Computed values

formula  symmetry  case  method  remark  result  experimental value
hexagonal TaGe₂ (101̄0)/tetragonal AlGaAs₂ (100) [zincblende (110)] interface  -  -  r²SCAN+rVV10 with HSE06 band edges  this method failed a lab check: a barrier's change between two metals on one substrate  electron barrier height 0.83 eV; hole barrier height 0.92 eV  -
GaPd₈Si₂  C2/m, #12  -  r²SCAN  -  interband part of Im ε(ω) at a photon energy of 0.5 eV 71; interband part of Im ε(ω) at a photon energy of 0.75 eV 37; interband part of Im ε(ω) at a photon energy of 1 eV 21; interband part of Im ε(ω) at a photon energy of 1.25 eV 18; interband part of Im ε(ω) at a photon energy of 1.5 eV 17; interband part of Im ε(ω) at a photon energy of 2 eV 18  -
IrBiS  P2₁3, #198  -  derived from AMSET without the carriers' screening of phonons (r²SCAN's bands fitted to HSE06's, with spin-orbit coupling), and from the phonons' Boltzmann equation (r²SCAN+rVV10)  -  dimensionless figure of merit at 600 K, optimised over electron concentration, with the phonon thermal conductivity scaled from 300 K 0.37  -
La₄Ca₂Ge₂ON  I4/mmm, #139  -  TPSS  doubtful: it includes the strain energy of another functional's geometry  E_form -1.2 eV per atom  -
Ni₃BaSb₂  C2/m, #12  -  r²SCAN  -  Drude plasma frequency 2.88 eV; square root of the mean-square Fermi velocity 3.37 ×10⁵ m/s; ρ_0λ product 21.1 ×10⁻¹⁶ Ω m²; min. plasma freq. 1.25 eV; Drude plasma energy (maximum over directions) 4.46 eV; ρ × λ (best axis) 9.02 ×10⁻¹⁶ Ω m²  -
Y2O2(O2)  C2/m  at 600 K  r²SCAN  -  phononic part of the thermal conductivity for heat flow along the crystallographic a axis 8.2 W/(m·K); lattice thermal conductivity along the b axis 8.4 W/(m·K); κ_lat (c axis) 7.3 W/(m·K)  -
In₂ZnSe₂S₂  P1, #1  -  r²SCAN+rVV10  -  rigidity modulus 20.6 GPa; modulus of elasticity 52.7 GPa; Poisson ratio (ν) 0.28; calculated density 4.86 g/cm³; incompressibility K 39.9 GPa; universal elastic anisotropy index 1.4  -
TiPt2Zn3  C2/m  -  r²SCAN  -  Drude plasma frequency 3.07 eV; square root of the mean-square Fermi velocity 4.31 ×10⁵ m/s; ρ_0λ product 23.6 ×10⁻¹⁶ Ω m²; min. plasma freq. 1.80 eV; Drude plasma energy (maximum over directions) 4.24 eV; ρ × λ (best axis) 13.3 ×10⁻¹⁶ Ω m²  -
orthorhombic CaVO3  Pnma  -  r²SCAN+U  -  per-atom electron population of the occupied V(3d) states 3.0; band center ε_3d − E_VBM of occupied V states -3.74 eV; per-atom electron population of the occupied O(2p) states 5.1; band center ε_2p − E_VBM of occupied O states -3.67 eV  -
90.1TiO₂-9.9Al₂O₃ glass (mol%)  -  -  r²SCAN+rVV10  a learned potential made the glass  mass density (ρ) 3.815 g/cm³; modulus of elasticity 131.914 GPa; average cation CN 5.456; average distance between bonded atoms 1.919 Å; ΔE_form -3.277 eV per atom  -
orthorhombic ZrSi₂ (001)/SiC (110) [F4̄3m]  -  -  r²SCAN+rVV10  this method failed a lab check: work of separation  ideal work of separation 2.65 J m-2  -
CrGeSbO₆  P4₂nm, #102  -  r²SCAN+U  -  conduction-band density-of-states effective mass 0.37 m₀; effective density of states in the conduction band at 300 K 5.7e+18 cm⁻³; ΔE to next CB (same spin) 0.86 eV; hole eff. mass 14 m₀; effective hole mass for density of states calculations 16 m₀; effective density of states at the valence band edge at 300 K 1.6e+21 cm⁻³  -
RhCaAs  I4₁md, #109  -  r²SCAN  -  spectral extent of optical hyperbolicity 0.00 eV; average interband contribution to Im(ε) in the 800–2500 nm range 26  -
Sc₄₀O₆₀ glass  -  C_{Sc} center  HSE  this method missed its lab check; a learned potential made the glass  standard deviation over sites of the vertical charge transition level above the VBM, charge 0 to +1 0.25 eV; standard deviation over sites of the vertical charge transition level above the VBM, charge -1 to 0 0.31 eV  -
Au₂TaNb₂  I4/mmm, #139  using the Nb₂VAu₂ cell parameters  r²SCAN  -  elastic stiffness coefficient c33 320.4 GPa; elastic stiffness coefficient c44 90.00 GPa; Poisson's ratio from the Hill-averaged bulk and shear moduli 0.353; longitudinal sound speed in the polycrystalline material 4.790 km/s; transverse wave speed c_T in a polycrystalline solid 2.281 km/s; θ_D^el 298.3 K  -
wurtzite beryllium telluride  -  -  r²SCAN  -  V_zz(Be) 0.011 ×10²¹ V/m²; asymmetry parameter η of the Be EFG tensor 0.00; magnitude of the Be quadrupole coupling constant 0.015 MHz; maximum beryllium nuclear quadrupole resonance (NQR) frequency 0.007 MHz; V_zz(Te) 1.56 ×10²¹ V/m²; asymmetry parameter η of the Te EFG tensor 0.00  -
Os₂ThSi₂  I4/mmm, #139  -  r²SCAN  -  Tc with μ* = 0.10 0.23 K; Tc with μ* = 0.16 0.00 K  -
Ta₂K₃AsS₁₁  Cc, #9  single point on the r2SCAN geometry  G₀W₀@PBE  -  calculated min. direct gap 3.19 eV  optical gap 2.21 eV (powder, electronic absorption spectroscopy)
Cd₂Th  P6/mmm, #191  -  r²SCAN  -  incompressibility 72 GPa  -
Sm  Fm-3m  (111) surface, ending in Sm over Sm  r²SCAN  -  surface energy 0.9 J m-2  -
Pt₅PdSc₆  Cmmm, #65  -  r²SCAN  -  interband part of Im ε(ω) at a photon energy of 0.5 eV 31; interband part of Im ε(ω) at a photon energy of 0.75 eV 10; interband part of Im ε(ω) at a photon energy of 1 eV 11; interband part of Im ε(ω) at a photon energy of 1.25 eV 10; interband part of Im ε(ω) at a photon energy of 1.5 eV 7.4; interband part of Im ε(ω) at a photon energy of 2 eV 6.7  -
Mo₄Nb₅Hf  P4/mmm, #123  -  r²SCAN  -  volume-normalised absorption cross-section of a small spherical particle in water over 400–700 nm 12 μm²/μm³; volume-normalised absorption cross-section of a small spherical particle in water over 700–1350 nm 4.0 μm²/μm³  -
CuZn₃O₄  P4̄3m, #215  -  SevenNet-0 (machine-learned potential)  -  VRH shear modulus G 27.96 GPa; isotropic Young's modulus in the Voigt–Reuss–Hill (VRH) scheme 78.45 GPa; elastic stiffness coefficient c11 150.4 GPa; elastic stiffness coefficient c12 126.9 GPa; elastic stiffness coefficient c44 49.21 GPa; Poisson's ratio from the Hill-averaged bulk and shear moduli 0.403  -
ScLi₂Br₅  Cm, #8  -  HSE  -  calculated min. direct gap 4.75 eV; calculated E_g (with SOC) 4.55 eV  -
Mn₃NaI₈  R3̄m, #166  -  r²SCAN+U+rVV10  -  net magnetization 0.40 T; P(E_F) 100 %  -
Au₂MnMgO₆  C2/c, #15  -  r²SCAN+U  -  V_zz(Mg) -0.56 ×10²¹ V/m²; asymmetry parameter η of the Mg EFG tensor 0.48; magnitude of the Mg quadrupole coupling constant 2.70 MHz; maximum magnesium nuclear quadrupole resonance (NQR) frequency 0.778 MHz; V_zz(Mn) 3.58 ×10²¹ V/m²; asymmetry parameter η of the Mn EFG tensor 0.74  -
W₄LaO₁₂  Im3̄m, #229  -  r²SCAN+U  -  average interband contribution to Im(ε) in the 800–2500 nm range 2.8  -
CuNi₃Co₃  P6₃/m, #176  -  r²SCAN  -  net magnetization 1.21 T; P(E_F) -68 %  -
Ni₂Y₂Se  R3̄m, #166  -  r²SCAN  -  Drude plasma frequency 2.79 eV; square root of the mean-square Fermi velocity 3.25 ×10⁵ m/s; ρ_0λ product 26.0 ×10⁻¹⁶ Ω m²; min. plasma freq. 2.13 eV; Drude plasma energy (maximum over directions) 3.06 eV; ρ × λ (best axis) 22.1 ×10⁻¹⁶ Ω m²  -
In2AlAs3  I-4m2  interstitial As, in the growth that favours it most  r²SCAN+rVV10 with HSE06 band edges  -  formation energy at the VBM for charge state +3 2.40 eV; formation energy at the VBM for charge state +2 2.27 eV; formation energy at the VBM for charge state +1 2.37 eV; formation energy at the VBM for charge state 0 2.82 eV; formation energy at the VBM for charge state -1 4.01 eV; formation energy at the VBM for charge state -2 5.77 eV  -
haydeeite (Cu₃MgO₆H₆Cl₂)  -  -  LAK  -  volume 11 A^3/atom  volume 10.88 Å³/atom (293 K, diffraction)
Co₂TeO₃F₂  Pnma, #62  -  r²SCAN+U and HSE06  -  ω_LO,max 775 cm-1  -